Simulation summary

Q: What does r2SCAN shifted to the HSE06 gap give for monoclinic Rb₂Zn₂Si₈O₁₉ in C2, #5?
A: The direct optical absorption onset E_onset at 1 μm⁻¹ is 6.48 eV, the computed absorption edge offset above Eg is 0.26 eV, the direct optical absorption onset E_onset at 10 μm⁻¹ is 8.36 eV, the direct absorption coefficient at 589 nm is 0.00 per μm and the ideal solar cell efficiency for a 0.5 μm thick absorber with direct absorption only is 0.0 %.

Q: What does r2SCAN with HSE06 band edges give for the point defect Si_Mg in wurtz-stannite Cu₂MgSiS₄ (at the chemical potential limit most favorable to the defect) (remark: further charges may be stable)?
A: The defect formation energy at mid-gap is 2.56 eV.

Q: What does hybrid DFT (HSE06) give for the Cl_Te-V_Te associate in zincblende cadmium telluride in F4̄3m, #216 (remark: the host may rearrange around Cl_Te–v_Te(-1))?
A: The M_tot (q = -1) is 0 μB.

Task: estimate the PBEsol ΔSCF, scaled to measurement result for orthorhombic Gd₃AlO₆ in Cmc2₁, #36.
Answer: lowest Ce³⁺ 4f–5d absorption energy 3.08 eV and emission energy Eem of the 5d → 4f transition of Ce³⁺ 2.57 eV

Q: What does r2SCAN+rVV10 give for WSi₂(001) on a CuAlS₂(101) substrate?
A: The closest atomic contact across the interface is 2.20 angstrom and the interface dipole is -0.169 eV.

Q: What does r2SCAN+U give for K2BaUF8 in I-4m2?
A: The formation enthalpy is -3.79 eV/atom.

Q: What does r2SCAN shifted to the HSE06 gap give for Pb2PdF6 in Cmce?
A: The refractive index at 589 nm for light polarized along a is 1.82, the nb(589 nm) is 1.79 and the RI at 589 nm (along c) is 1.79.

Task: estimate the DFT (r2SCAN) result for rhombohedral V₃Mo₂ in R3̄m, #166.
Answer: formation enthalpy -0.12 eV/atom

Task: estimate the DFT (r2SCAN) result for monoclinic ZrCu₃Zn₉ in C2/m, #12.
Answer: ε″ (interband, 0.5 eV) 92, ε″ (interband, 0.75 eV) 62, ε″ (interband, 1 eV) 44, ε″ (interband, 1.25 eV) 32, ε″ (interband, 1.5 eV) 25 and ε″ (interband, 2 eV) 15

Task: estimate the DFT (r2SCAN) result for HfTi2Pt9 in P4/mmm.
Answer: spectral reflectance R(λ) at 450 nm 60 %, spectral reflectance R(λ) at 550 nm 62 %, spectral reflectance R(λ) at 633 nm 60 % and spectral reflectance R(λ) at 650 nm 59 %

Task: estimate the BLYP result for a neutral Nb vacancy (site 3 of 3) in ZrNb5N6 in P-6m2 (48-atom cell, from the pure elements) (remark: doubtful: it includes the strain energy of another functional's geometry).
Answer: defect formation energy 1.34 eV

Task: estimate the DFT-PBEsol result for orthorhombic GaB₂P₃ in Imm2, #44.
Answer: lowest q = 0 optical phonon frequency ν_opt (minus sign if imaginary) 135.4 1/cm